Computed values

crystal	symmetry	system	experimental value	functional	remark	mean electron effective mass [m_e]
B4 ZnO	-	-	electron mass 0.3 m_e	GGA-PBE	-	0.15
rock-salt SrS	Fm-3m	+1.2% biaxial strain in the (001) plane	-	PW91	doubtful	0.41
wolframite-type WMgO4	-	-1% biaxial strain in the (010) plane	-	GGA-PBEsol	-	2.02
AlIn2PAs2	I-4m2, no. 119	-	-	r²SCAN+D3(BJ)	-	0.09